Calculated properties

TiW2C2 (Immm, no. 71) by r²SCAN -> volume 11.7 Å³/atom
Y3Cu2In4 (C2/m, no. 12) by r²SCAN -> absorption of a small sphere in water (400 to 700 nm) 17 μm²/μm³, absorption of a small sphere in water (700 to 1350 nm) 5.4 μm²/μm³
A15 Mo3Os (Pm-3n, no. 223) by r²SCAN -> volume 15.3 Å³/atom [expt.: volume 15.33 Å³/atom (diffraction)]
La2CoNi (P-3m1, no. 164), (1+1) SL by GGA-PBEsol -> computed band gap 0.00 eV
CeNi2Al3 (P6/mmm, no. 191) by revTPSS -> magnetic moment 0.00 μB/atom
MoCrCo2 (P4/mmm, no. 123) by r²SCAN -> volume 12.3 Å³/atom
Se2S (P2_1, no. 4) by r2SCAN+rVV10 -> distance to the next valence band 0.10 eV
PbScInCl6 (P312) by r2SCAN+rVV10 -> energy above hull 45 meV/atom, cohesive energy 3.77 eV/atom, density 3.50 g/cm³, formation energy with spin-orbit coupling -1.748 eV/atom
ZrH2S (Pmmn, no. 59) by r²SCAN -> formation energy -0.94 eV/atom
Ni3Sn4 (C2/m, no. 12), -3.6% axial strain along [100] at fixed cross-section by r²SCAN -> computed band gap 0.00 eV [expt.: unstrained Ni3Sn4 (C2/m): band gap 0 eV (metallic, no gap)]
CeIrSn (P-62m) by r²SCAN -> states at the Fermi level 0.76 per eV per atom
TiGeTe6 (C2/m, no. 12), (20-1) facet, outermost layer Te, subsurface Te and Te by r2SCAN+rVV10 -> outer atoms move out from slab middle (Te) 0.03 Å